Calculated properties

## monoclinic CuFrH$_4$ [C2/m]
HSE06 results
calculated band gap: 2.72 eV

## monoclinic BrHg$_2$I$_3$ [Cm], (10$\bar{1}$) surface
r2SCAN+rVV10 results
surface energy: 0.23 J/m²

## cubic H$_6$Na$_2$Pd [Fm$\bar{3}$m]
r²SCAN results
hole mass (harmonic mean over directions): 1.004 m_e

## rhombohedral Ag$_2$Cd$_3$P$_{10}$ [R3m], vacancy on the cadmium sublattice
r2SCAN with HSE06 band edges results
remark: further charges may be stable
transition level above valence band (0/-2): 0.86 eV
transition level below conduction band (0/-2): 0.67 eV

## Ca3N2 [C2/m], (100) surface, 12.1 Å film
PET-MAD-S 1.6 (machine-learned potential) results
surface energy: 0.92 J/m²

## TaCrPt2 [P4/mmm]
r²SCAN results
electrons per atom (filled shells, Ta 5d): 3.9
band centre from the Fermi level (filled shells, Ta 5d): -3.24 eV
electrons per atom (filled shells, Cr 3d): 5.1
band centre from the Fermi level (filled shells, Cr 3d): -1.90 eV
electrons per atom (filled shells, Pt 5d): 8.8
band centre from the Fermi level (filled shells, Pt 5d): -4.36 eV

## P-3m1 HfTe2(0001) on I-42d ZnSnAs2(110)
r2SCAN+rVV10 results
remark: this method failed a lab check: work of separation
work of separation: 0.23 J/m²

## rhombohedral InZn$_{16}$Zr$_2$ [R3m]
r²SCAN results
wavelength (dip in reflectance): 530 nm
reflectance (dip in reflectance): 54 %

## triclinic F$_2$FeLi$_3$O$_8$P$_2$V [P$\bar{1}$]
r2SCAN+U results
energy of formation: -2.61 eV per atom

## NaSb5Te8 [P2/m]
r2SCAN+rVV10 results
energy of formation: -0.24 eV per atom

## RbPO3 [Pnma]
r²SCAN results
remark: has imaginary modes
most imaginary phonon frequency: -45 cm-1
highest phonon frequency: 1316 cm-1
highest longitudinal phonon frequency at gamma: 1316 cm-1

## α-quartz O$_2$Si [P3$_2$21], vacancy-carbon pair (V$_{Si}$–C$_{Si}$)
HSE06 results
remark: C_Si–v_Si(-3) may not be converged; C_Si–v_Si(-4) may not be converged; C_Si–v_Si can rearrange into a lower defect
transition level above valence band (-3/-4): 5.58 eV
transition level below conduction band (-3/-4): 2.20 eV

## triclinic BrCa$_2$Cl$_5$Li$_2$ [P1]
MACE-MPA-0 (machine-learned potential) results
lowest optical phonon at the zone centre (negative if imaginary): 38.74 cm⁻¹

## tetragonal In$_5$Ni [P4/mmm], keeping the Mg$_5$Ni lattice
PBEsol results
density of states within about 0.2 eV of the Fermi level: 0.404 states/eV per atom

## tetragonal O$_5$Pu$_2$Se$_2$Ti$_2$ [I4/mmm]
r²SCAN results
site moments (Pu): 4.35 μB
site moments (Ti): 0.13 μB
site moments (Se): -0.08 μB

## La7CoCl12 [R-3]
r2SCAN + spin-orbit coupling results
valence spin splitting: 0.00 meV
valence spin splitting coefficient α: 0.00 eV Å
conduction spin splitting: 0.00 meV
conduction spin splitting coefficient α: 0.00 eV Å

## tetragonal Co$_2$Fe$_2$Y [I4/mmm]
r²SCAN results
net moment: 1.55 μB per atom

## hexagonal InPdY [P$\bar{6}$2m]
r²SCAN results
bulk modulus: 95 GPa

## Ba2CaSb2 [P21/c]
r2SCAN + spin-orbit coupling results
valence spin splitting: 0.00 meV
valence spin splitting coefficient α: 0.00 eV Å
conduction spin splitting: 0.00 meV
conduction spin splitting coefficient α: 0.00 eV Å

## tetragonal Cd$_2$CuGaTe$_4$ [I$\bar{4}$2m], T = 300 K
r2SCAN+rVV10 results
cubic forces at classical thermal displacements percent of harmonic: 22
four phonon percent of heat carrying phonons scattering: 19
tunnelling percent of conductivity: 2

## triclinic AgCl$_6$K$_2$Sb [P$\bar{1}$]
r2SCAN+rVV10 results
volume: 27.8 Å³ per atom

## CsCeAuTe3 [Cmcm]
r2SCAN+rVV10 results
field gradient Vzz (Cs): 3.83 ×10²¹ V/m²
field gradient's asymmetry (Cs): 0.43
quadrupole coupling size (Cs): 0.318 MHz
highest NQR line (Cs): 0.067 MHz

## tetragonal AgCdCuSiTe$_4$ [I$\bar{4}$], (001)-plane biaxial strain: +1.6%
HSE06 results
strain normal to the (001) plane: -2.182 %

## rhombohedral Ba$_3$NaO$_6$Ta [R$\bar{3}$c], tantalum-on-sodium antisite defect
r2SCAN with HSE06 band edges results
remark: further charges may be stable
transition level above valence band (+1/0): 4.27 eV

## monoclinic Al$_2$Ge$_4$Sr$_3$ [C2/m]
r²SCAN results
resistivity times mean free path along worst axis: 58.6 ×10⁻¹⁶ Ω m²

## rhombohedral CdSe$_4$Zn$_3$ [R3m], (11$\bar{2}$0)-plane biaxial strain: -1.2%
GW (G0W0@r2SCAN) results
calculated band gap: 2.02 eV
observed: CdSe4Zn3 (alloy, F-43m): band gap = 2.46 eV (film, 15 K, photoluminescence)

## monoclinic GaSn$_2$Sr [C2/c]
r²SCAN results
interband ε2 (0.5 eV): 48
interband ε2 (0.75 eV): 32
interband ε2 (1 eV): 31
interband ε2 (1.25 eV): 32
interband ε2 (1.5 eV): 34
interband ε2 (2 eV): 27

## film of BaTiO$_3$(010) (Amm2) on LaFeO$_3$(100) (Pnma)
r2SCAN+rVV10 with HSE06 band edges results
valence offset (film less substrate): -0.78 eV
conduction offset (film less substrate): -0.92 eV

## triclinic Hf$_7$O$_{16}$Ti [P1], neutral vacancy on the titanium sublattice, titanium-rich environment
r²SCAN results
defect formation energy: 14.06 eV

## rhombohedral CuO$_6$PtSb$_2$ [R3]
PBEsol results
density of states within about 0.2 eV of the Fermi level: 0.517 states/eV per atom

## tetragonal AgAuPt$_6$Zn$_4$ [I4/mmm]
HSE06 results
remark: doubtful: it includes the strain energy of another functional's geometry
energy of formation: -0.50 eV per atom

## cubic BaInRh [P2$_1$3]
r²SCAN results
wavelength (dip in reflectance): 460 nm
reflectance (dip in reflectance): 43 %